[r2SCAN meta-GGA] orthorhombic Cs2PbP2 (Ibam, #72): atomic volume = 39.4 A^3/atom
[PET-OMat-S (machine-learned potential)] rhombohedral InVNAs (R3m, #160): atomic volume = 18.1 A^3/atom
[HSE06 hybrid DFT] Li2CaSnS4 (I-42m): theoretical smallest direct gap = 3.69 eV
[MACE-MPA-0 (machine-learned potential)] rhombohedral magnesium carbodiimide (MgCN2) (R-3m, #166), +2.4% biaxial strain in the (0001) plane: strain-induced change in total energy = 8.627 meV atom⁻¹, mean in-plane normal stress in the tension-positive convention = 4.718 GPa
[r2SCAN meta-GGA] Pt2Br3Cl (P21): formation energy = -0.36 eV atom⁻¹
[MS2] gallium monoarsenide (GaAs), -1.5% biaxial strain in the (001) plane: theoretical band gap = 1.00 eV; vs experimental value: unstrained GaAs (zincblende, F-43m): band gap = 1.4 eV
[DFT (PBE)] cubic CoCuAl2 (Fm-3m, #225): lowest zone-center optical phonon frequency (negative if imaginary) = 152.7 1/cm
[r2SCAN meta-GGA] hexagonal LiScH2O (P-6m2, #187): theoretical smallest direct gap = 0.45 eV
[DFT (PBEsol)] alpha-elemental boron, -3% biaxial strain in the (0001) plane, other dimensions held (remark: doubtful): conduction-band effective mass = 1.05 m0; vs experimental value: unstrained B (β-rhombohedral, R-3m): electron mass = 4.5 m_e
[r²SCAN+rVV10] monoclinic TlReOCl4 (C2/m, #12): crystal density = 5.75 g/cc, E_compound − E_competing phases = 14 meV atom⁻¹, cohesive energy per atom = 3.85 eV atom⁻¹
[r²SCAN+rVV10] monoclinic LaCuTeS (P2_1/c, #14): crystal density = 6.44 g/cc, E_compound − E_competing phases = -27 meV atom⁻¹, cohesive energy per atom = 5.00 eV atom⁻¹
[r2SCAN meta-GGA] CsCO2N4 (P-1): total magnetic moment per atom = 0.00 μ_B/atom
[DFT (PBEsol)] wurtzite InN (P63mc), -1.2% biaxial strain in the (0001) plane: lattice parameter a = 3.489 Å, lattice parameter c = 5.757 Å, crystal density = 7.050 g/cc, average nearest-neighbour interatomic distance = 2.141 Å, min. In–1NN distance = 2.141 Å, maximum first-shell bond length around indium = 2.154 Å; vs experimental value: unstrained InN (P63mc): density = 6.81 g/cm³ (298 K); unstrained InN (hexagonal, P63mc): a = 3.533, c = 5.693 Å
[r2SCAN meta-GGA] orthorhombic Lu4IrAu3 (Pmm2, #25), no spin: bulk modulus K = 105 GPa
[r2SCAN meta-GGA] orthorhombic Pr4O4Se3 (Amm2, #38) (remark: 4f moments left out): total magnetic moment per atom = 0.00 μ_B/atom
[r2SCAN meta-GGA] monoclinic Sr8NiSn (C2, #5): maximum magnetic moment on an individual atom = 0.46 μB, magnetisation μ0M = 0.00 T, magnitude of the spin polarization at the Fermi level = 0.0 %, magnetic energy difference ΔE = E_other − EFM (lowest-energy other order) = -28 meV per magnetic atom
[the learned potential PET-OMATPES, at its own relaxed structure and not DFT's] orthorhombic KBa2CrTe5 (Cmcm, #63): V0 (MLIP-relaxed structure) = 34.49 A^3/atom, MLFF-predicted E_form after MLFF relaxation = -1.340 eV atom⁻¹, MLIP energy above competing phases (MLIP-relaxed structures) = 52 meV atom⁻¹
[DFT (PBEsol)] B2AsSb (P-4m2), +2.4% biaxial strain in the (001) plane: shear modulus (VRH average) = 97.22 GPa, isotropic Young's modulus in the Voigt–Reuss–Hill (VRH) scheme = 222.0 GPa, elastic stiffness constant C11 = 231.7 GPa, elastic stiffness constant C12 = 15.74 GPa, elastic stiffness constant C13 = 58.76 GPa
[DFT (PBE)] rhombohedral La2CCl (R-3m, #166): crystal density = 5.68 g/cc, E_compound − E_competing phases = -6 meV atom⁻¹, cohesive energy per atom = 5.48 eV atom⁻¹, DOS at the Fermi level = 0.44 per eV per atom
[r²SCAN+rVV10] rhombohedral CrMoCl6 (R3, #146): atomic volume = 23.2 A^3/atom
[DFT (PBE)] tetragonal WPd8 (I4/mmm, #139): atomic volume = 15.2 A^3/atom
[BLYP] tetragonal Hf2Ge (I4/mcm, #140), +1.2% biaxial strain in the (001) plane: strain-induced change in total energy = 4.657 meV atom⁻¹, mean in-plane normal stress in the tension-positive convention = 2.989 GPa
[PET-OMat-S (machine-learned potential)] cubic boron nitride, +2.4% uniaxial strain along [001]: atomic volume = 6.0 A^3/atom; vs experimental value: unstrained BN (F-43m): volume = 5.91 Å³/atom (diffraction)
[r²SCAN+U] rhombohedral MgMnAl2O6 (R3, #146): E_compound − E_competing phases = 26 meV atom⁻¹